First-principles data

Q: What does r2SCAN give for orthorhombic V6Si5 (#72)?
A: The heat of formation is -0.6 eV/atom.
In the lab, it shows a formation enthalpy of -557 kJ/mol, or -0.525 eV per atom.

Q: What does PBEsol+SOC give for cubic CrIrAl2 (#225)?
A: The electronic DOS in a window of about ±0.2 eV centered on the Fermi energy is 0.631 states/eV per atom, the highest spin moment of any atom is 2.603 μB and the largest orbital moment magnitude on any atom is 0.060 μB.

Task: estimate the r2SCAN result for tetragonal La2RhPd3Ge4 (#115).
Answer: reflectivity (450 nm) 43 %, reflectivity (550 nm) 48 %, reflectivity (633 nm) 53 % and reflectivity (650 nm) 55 %

Q: What does r²SCAN+rVV10 give for CsCuCl3 (C2/m)?
A: The calculated energy band gap is 0.6 eV.
Measurements on CsCuCl3 (perovskite) find an optical gap of 2.2 eV (film, direct, UV-Vis Tauc plot).

Q: What does r²SCAN+rVV10 give for Nb2GaC (0001) (P6_3/mmc) on a Cu2MgSiSe4 (110) (Pmn2_1) substrate (remark: this method failed a lab check: work of separation)?
A: The work of separation is 2.53 J m⁻².

Task: estimate the r²SCAN+rVV10 result for tetragonal MgZrBi2 (#123).
Answer: bare conduction-electron plasma energy E_p 5.30 eV, smallest eigenvalue of the unscreened plasma frequency tensor 4.96 eV, position of the lowest plasmon resonance 15.56 eV, fraction of incident sunlight absorbed by an opaque specimen 39 %, daylight transmittance of a 10 nm film 22 % and spectral width of the indefinite-permittivity range 0.00 eV

Q: What does r2SCAN give for La2Ni4AlP3 (P-4m2)?
A: The mean Bader charge on lanthanum atoms is 1.52 e, the mean Bader charge on nickel atoms is -0.46 e, the mean Bader charge on aluminum atoms is 1.59 e and the mean Bader charge on phosphorus atoms is -0.92 e.

Q: What does r2SCAN give for Nb12MnAl3 (Pmmm)?
A: The unscreened plasma frequency is 2.97 eV, the root-mean-square Fermi velocity is 2.46 ×10⁵ m/s, the ρλ is 15.5 ×10⁻¹⁶ Ω m², the min. plasma freq. is 2.76 eV, the maximum Drude plasma frequency is 3.27 eV and the product of bulk resistivity and mean free path (ρ_0λ) along the optimal axis is 12.9 ×10⁻¹⁶ Ω m².

Task: estimate the r²SCAN shifted to the HSE06 gap result for Na5AgCl6 (C2/m).
Answer: direct-transition absorption onset at α = 1 × 10⁴ cm⁻¹ 5.80 eV, calculated absorption onset relative to the band gap 0.96 eV, direct-transition absorption onset at α = 10 × 10⁴ cm⁻¹ 6.80 eV, direct-transition absorption coefficient α(589 nm) 0.00 per μm and ideal solar conversion efficiency of a 0.5 micron thick PV cell without phonon-assisted absorption 0.0 %

Q: What does HSE06 + spin-orbit coupling give for rhombohedral BiSbTe3 (#160)?
A: The Seebeck coefficient α at 300 K without doping is 16 μV K⁻¹, the Seebeck coefficient α at 600 K without doping is 19 μV K⁻¹ and the Seebeck coefficient α at 900 K without doping is 16 μV K⁻¹.

Task: estimate the r²SCAN+rVV10 result for Pt2Si (112) (I4/mmm) on a Si3Ge (112) (P-4m2) [diamond structure (110)] substrate.
Answer: minimum atom–atom distance between film and substrate 2.33 angstrom and interface dipole Δ 0.65 eV

Task: estimate the r2SCAN result for rhombohedral UCdO4 (#166) (under biaxial strain of +3% in the (0001) plane).
Answer: static dielectric constant κ 23

Q: What does r2SCAN give for orthorhombic LuMnSi (#62)?
A: The interband contribution to ε_2 at 0.5 eV is 35, the interband contribution to ε_2 at 0.75 eV is 29, the interband contribution to ε_2 at 1 eV is 24, the interband contribution to ε_2 at 1.25 eV is 26, the interband contribution to ε_2 at 1.5 eV is 25 and the interband contribution to ε_2 at 2 eV is 14.

Task: estimate the r²SCAN+rVV10 result for monoclinic AgBi2Te4 (#12).
Answer: magnetic moment 0.0 μ_B/atom

Task: estimate the r²SCAN+rVV10 result for orthorhombic InAl4Se7 (#31).
Answer: mean Bader charge on indium atoms 0.88 e, mean Bader charge on aluminum atoms 2.22 e and mean Bader charge on selenium atoms -1.40 e

Task: estimate the r2SCAN result for orthorhombic V3RuRh4 (#38).
Answer: V 3d partial density of states at the Fermi level per eV per V atom 1.07, Ru 4d partial density of states at the Fermi level per eV per Ru atom 0.56 and Rh 4d partial density of states at the Fermi level per eV per Rh atom 0.38

Q: What does r²SCAN+rVV10 give for triclinic Ag2CuRhCl6 (#1)?
A: The average atomic basin volume of silver from Bader analysis is 19.8 Å^3, the average atomic basin volume of copper from Bader analysis is 13.1 Å^3, the average atomic basin volume of rhodium from Bader analysis is 13.4 Å^3 and the average atomic basin volume of chlorine from Bader analysis is 23.8 Å^3.

Task: estimate the r2SCAN result for tetragonal Rb3TcH8 (#121).
Answer: mean Bader charge on rubidium atoms 0.81 e, mean Bader charge on technetium atoms 0.86 e and mean Bader charge on hydrogen atoms -0.41 e

Q: What does r2SCAN give for trigonal Ti4Be2C5 (#164)?
A: The atomic volume is 9 Å³/atom.

Task: estimate the r2SCAN result for monoclinic Au3InGaSn (#11).
Answer: calculated band gap in the presence of spin-orbit coupling 0.00 eV

Q: What does HSE06 give for orthorhombic Si7C (#25) (in the unit cell of Ge7C)?
A: The lowest optical phonon frequency at Γ (imaginary shown as negative) is 153.4 cm⁻¹.

Task: estimate the r2SCAN result for orthorhombic MgPt2In (#25).
Answer: spectral width of the indefinite-permittivity range 0.00 eV and mean interband ε″ (800–2500 nm) 21

Q: What does r2SCAN give for orthorhombic LaRuSn (#62)?
A: The 5s orbital population per Sn atom (occupied states) is 1.3, the occupied Sn 5s band center relative to the Fermi level is -7.70 eV, the 5p orbital population per Sn atom (occupied states) is 2.6 and the occupied Sn 5p band center relative to the Fermi level is -2.71 eV.

Q: What does r2SCAN give for SrAuSi (P213)?
A: The nearest-neighbour Au–Si distance is 2.43 angstrom and the nearest-neighbour Sr–Si distance is 3.21 angstrom.